Computed values

tetragonal Fr4Na4Te3Se (I4mm), +2% uniaxial strain along [110] by PBEsol (remark: without LO-TO splitting) => maximum zone-center phonon frequency (no LO-TO splitting) 182 cm⁻¹
rhombohedral MgPb4SSe4 (R3m) by PET-OMAD-S (machine-learned potential) (remark: without LO-TO splitting) => maximum zone-center phonon frequency (no LO-TO splitting) 277 cm⁻¹
tetragonal Sc2InAlN4 (P4mm) by HSE06 (remark: without LO-TO splitting) => maximum zone-center phonon frequency (no LO-TO splitting) 778 cm⁻¹
cubic niobium stannide, +2% uniaxial strain along [111] by r²SCAN (remark: without LO-TO splitting) => maximum zone-center phonon frequency (no LO-TO splitting) 211 cm⁻¹
spinel ZnGa2O4 (Fd-3m), +3% uniaxial strain along [110] by PBEsol (remark: without LO-TO splitting) => maximum zone-center phonon frequency (no LO-TO splitting) 671 cm⁻¹; vs expt.: unstrained ZnGa2O4 (Fd-3m): highest zone-centre phonon = 706 cm⁻¹ (powder, Raman)
CuPt-ordered Ga2PAs (R3m) by CHGNet 0.3.0 (machine-learned potential) (remark: without LO-TO splitting) => maximum zone-center phonon frequency (no LO-TO splitting) 236 cm⁻¹
hexagonal Mg3Y3PtCoAl (P-6) by MACE-MPA-0 (machine-learned potential) (remark: without LO-TO splitting) => maximum zone-center phonon frequency (no LO-TO splitting) 250 cm⁻¹
SnPbGe2Te6 (P312), +1% biaxial strain in the (0001) plane by rVV10 (remark: without LO-TO splitting) => maximum zone-center phonon frequency (no LO-TO splitting) 245 cm⁻¹
Sr2Ga2O5 (Pbca) by r²SCAN (remark: without LO-TO splitting) => maximum zone-center phonon frequency (no LO-TO splitting) 753 cm⁻¹
BaGaAl (P-6m2) by PBEsol (remark: without LO-TO splitting) => maximum zone-center phonon frequency (no LO-TO splitting) 268 cm⁻¹
tetragonal B2PN (I-42d) by LDA (remark: without LO-TO splitting) => maximum zone-center phonon frequency (no LO-TO splitting) 941 cm⁻¹
monoclinic NaRb2N (C2) by WC (remark: without LO-TO splitting) => maximum zone-center phonon frequency (no LO-TO splitting) 388 cm⁻¹
hexagonal SrGaAsO (P63mc) by HSE06 (remark: without LO-TO splitting) => maximum zone-center phonon frequency (no LO-TO splitting) 650 cm⁻¹
monoclinic La3Y3InGa2Ge3 (C2), +3% biaxial strain in the (001) plane, other dimensions held by PET-OMat-S (machine-learned potential) (remark: without LO-TO splitting) => maximum zone-center phonon frequency (no LO-TO splitting) 168 cm⁻¹
In3Al3P2Sb4 (P3m1) by HSE06 (remark: without LO-TO splitting) => maximum zone-center phonon frequency (no LO-TO splitting) 421 cm⁻¹
hcp elemental silver, -1% biaxial strain in the (11-20) plane by PET-OMat-S (machine-learned potential) (remark: without LO-TO splitting) => maximum zone-center phonon frequency (no LO-TO splitting) 165 cm⁻¹